Computed values

compound  symmetry  case  theory  remark  result  experiment
Fe3C (triiron carbide)  R-3c  N on the C site, 1 in 8  DFT (PBEsol)  -  lattice constant a 4.561 Å; lattice constant c 12.79 Å; mean distance from the doped site to its 6 nearest neighbours 1.870 Å; change in volume per atom -0.073 %  -
ErPdBi  F-43m  -  DFT (PBEsol)  -  lattice constant a 6.643 Å; density 10.93 g/cm³; mean distance to the nearest neighbour 2.877 Å; mean distance from Bi to its 4 nearest neighbours 2.877 Å  a = 6.595 Å (300 K, powder X-ray diffraction)
CdSnTeSe  P4/mmm  at 3 GPa  DFT (r2SCAN)  -  lattice constant a 4.240 Å; lattice constant c 5.841 Å; density 6.920 g/cm³; mean distance to the nearest neighbour 2.920 Å; shortest distance from Cd to its first shell of neighbours 2.920 Å; longest distance from Cd to its first shell of neighbours 2.998 Å  -
Ni4TiZrHfAs4  Pm  Ta on the Ti site, 1 in 4  DFT (r2SCAN)  -  lattice constant a 6.286 Å; lattice constant b 3.766 Å; lattice constant c 7.170 Å; mean distance from the doped site to its 5 nearest neighbours 2.614 Å; change in volume per atom 0.195 %  -
ZnCaBa  P4/mmm  Sr on the Ba site, 25% Sr  DFT (r2SCAN)  -  lattice constant a 3.897 Å; lattice constant c 14.14 Å; mean distance from the doped site to its 4 nearest neighbours 3.338 Å; change in volume per atom -2.457 %  -
AlGaS3  R32  Se on the S site (site 1 of 2), 1 in 24  hybrid DFT (HSE06)  -  lattice constant a 6.102 Å; lattice constant c 16.51 Å; mean distance from the doped site to its 4 nearest neighbours 2.508 Å; change in volume per atom 0.760 %  -
Co8MoTaTi2  Pmm2  -  DFT (PBEsol)  -  lattice constant a 4.645 Å; lattice constant b 4.649 Å; lattice constant c 6.576 Å  -
W3NbCN3  P-6m2  Mo on the W site, 1 in 9  DFT (r2SCAN)  -  lattice constant a 5.801 Å; lattice constant c 2.846 Å; mean distance from the doped site to its 6 nearest neighbours 2.211 Å; change in volume per atom -0.058 %  -
SnGa3Ni4Sr2  C222  Al on the Ga site (4-fold site), 1 in 9  DFT (PBEsol)  -  lattice constant a 6.033 Å; lattice constant b 6.069 Å; lattice constant c 9.806 Å; mean distance from the doped site to its 4 nearest neighbours 2.530 Å; change in volume per atom 0.084 %  -
CuRu3Y2  R-3m  +3.6% biaxial strain in the (0001) plane  DFT (r2SCAN)  -  lattice constant a 5.439 Å; lattice constant c 12.64 Å; density 8.378 g/cm³; mean distance to the nearest neighbour 2.774 Å; shortest distance from Y to its first shell of neighbours 3.069 Å; longest distance from Y to its first shell of neighbours 3.314 Å  -
Hg2Cd2KAs3  R-3m  -  DFT (r2SCAN)  -  lattice constant a 4.513 Å; lattice constant c 36.77 Å; density 6.836 g/cm³; mean distance to the nearest neighbour 2.776 Å  -
Hg2ZnAu6Pt3  Cmm2  -1% biaxial strain in the (100) plane  DFT (r2SCAN)  -  lattice constant a 4.159 Å; lattice constant b 12.27 Å; lattice constant c 8.054 Å; density 18.05 g/cm³; mean distance to the nearest neighbour 2.763 Å; shortest distance from Hg to its first shell of neighbours 2.780 Å  -
Al3Fe2Ru  P4/mmm  -  DFT (PBEsol)  -  lattice constant a 2.906 Å; lattice constant c 8.621 Å; density 6.699 g/cm³; mean distance to the nearest neighbour 2.494 Å  -
YRuSb2  P4/nmm  -  DFT (r2SCAN)  -  lattice constant a 4.383 Å; lattice constant c 9.603 Å; density 7.805 g/cm³; mean distance to the nearest neighbour 2.883 Å; shortest distance between two atoms 2.614 Å  -
FeMn4Ge  Cmmm  -  DFT (PBEsol)  doubtful  lattice constant a 3.671 Å; lattice constant b 9.836 Å; lattice constant c 3.675 Å; density 8.715 g/cm³; mean distance to the nearest neighbour 2.408 Å  -
BaCaZnBi2  Cmc21  +1.5% biaxial strain in the (001) plane  DFT (r2SCAN)  -  lattice constant a 4.841 Å; lattice constant b 18.88 Å; lattice constant c 7.454 Å; density 6.441 g/cm³; mean distance to the nearest neighbour 3.091 Å; shortest distance from Ca to its first shell of neighbours 3.250 Å  -
AuAgPt6  P4/mmm  -  DFT (r2SCAN)  -  lattice constant a 3.986 Å; lattice constant c 7.924 Å; density 19.45 g/cm³; mean distance to the nearest neighbour 2.806 Å; shortest distance from Pt to its first shell of neighbours 2.802 Å; longest distance from Pt to its first shell of neighbours 2.819 Å  -
Mo2SSe3  Pmm2  Fe substituting for Mo (site 3 of 4), 1 in 8  r2SCAN+rVV10  -  lattice constant a 3.270 Å; lattice constant b 12.87 Å; lattice constant c 5.688 Å; mean distance from the doped site to its 6 nearest neighbours 2.435 Å; change in volume per atom -0.383 %  -
L12-ordered Pt3Cr  -  -  DFT (PBEsol)  -  lattice constant a 3.860 Å; density 18.39 g/cm³; mean distance to the nearest neighbour 2.730 Å; mean distance from Pt to its 12 nearest neighbours 2.730 Å  a = 3.873 Å (diffraction)
Ga2Co2Ge  P-3m1  -1% biaxial strain in the (0001) plane  DFT (r2SCAN)  -  lattice constant a 3.912 Å; lattice constant c 4.941 Å; density 8.365 g/cm³; mean distance to the nearest neighbour 2.394 Å; shortest distance from Ge to its first shell of neighbours 2.360 Å; longest distance from Ge to its first shell of neighbours 2.360 Å  -
Zr7C2N5  P-1  -  DFT (r2SCAN)  -  lattice constant a 3.269 Å; lattice constant b 5.665 Å; lattice constant c 9.804 Å  -
Pd3Ca2Si  R-3m  -  DFT (r2SCAN)  -  lattice constant a 5.601 Å; lattice constant c 12.04 Å; density 6.511 g/cm³; mean distance to the nearest neighbour 2.701 Å  -
NiLa3  Pnma  -  rVV10  -  lattice constant a 7.234 Å; lattice constant b 10.293 Å; lattice constant c 6.640 Å  -
AlB2-type tantalum diboride  -  -  revPBE  -  lattice constant a 3.111 Å; lattice constant c 3.335 Å  a = 3.098 Å (hexagonal)
stishovite (silicon(IV) oxide)  -  Pt on the Si site, 1 in 16  hybrid DFT (HSE06)  -  lattice constant a 4.205 Å; lattice constant c 2.694 Å; mean distance from the doped site to its 6 nearest neighbours 1.932 Å; change in volume per atom 2.412 %  -
In2Ga3P4As  Cm  at 2 GPa  hybrid DFT (HSE06)  -  lattice constant a 13.18 Å; lattice constant b 3.964 Å; lattice constant c 9.764 Å; density 4.759 g/cm³; mean distance to the nearest neighbour 2.395 Å; shortest distance from Ga to its first shell of neighbours 2.340 Å  -
Zr5Te4  I4/m  -4.5% biaxial strain in the (001) plane  DFT (r2SCAN)  -  lattice constant a 10.37 Å; lattice constant c 4.029 Å; density 7.406 g/cm³; mean distance to the nearest neighbour 2.894 Å; shortest distance from Zr to its first shell of neighbours 2.880 Å; longest distance from Zr to its first shell of neighbours 3.129 Å  unstrained Zr5Te4 (I4/m): a = 10.766, c = 3.842 Å (293 K, diffraction)
CuAl2O4  Fd-3m  -  r2SCAN0  -  lattice constant a 8.032 Å  a = 8.086 Å (partly inverse spinel, inversion parameter 0.20)
CoIr2Ru  Pmmm  spins parallel  DFT (PBEsol)  -  lattice constant a 2.664 Å; lattice constant b 3.697 Å; lattice constant c 5.278 Å; density 17.39 g/cm³; mean distance to the nearest neighbour 2.601 Å  -
HoSH  P-6m2  -  DFT (PBEsol)  -  lattice constant a 3.678 Å; lattice constant c 3.649 Å; density 7.692 g/cm³; mean distance to the nearest neighbour 2.349 Å  -
AlInN2  P3m1  +0.75% uniaxial strain along [0001]  DFT (r2SCAN)  -  lattice constant a 3.310 Å; lattice constant c 10.95 Å; density 5.427 g/cm³; mean distance to the nearest neighbour 1.974 Å; shortest distance from In to its first shell of neighbours 2.097 Å; longest distance from In to its first shell of neighbours 2.202 Å  -
BeZnSe2  Pna21  -  DFT (r2SCAN)  -  lattice constant a 6.585 Å; lattice constant b 7.651 Å; lattice constant c 6.283 Å; density 4.875 g/cm³; mean distance to the nearest neighbour 2.289 Å; shortest distance from Be to its first shell of neighbours 2.233 Å  -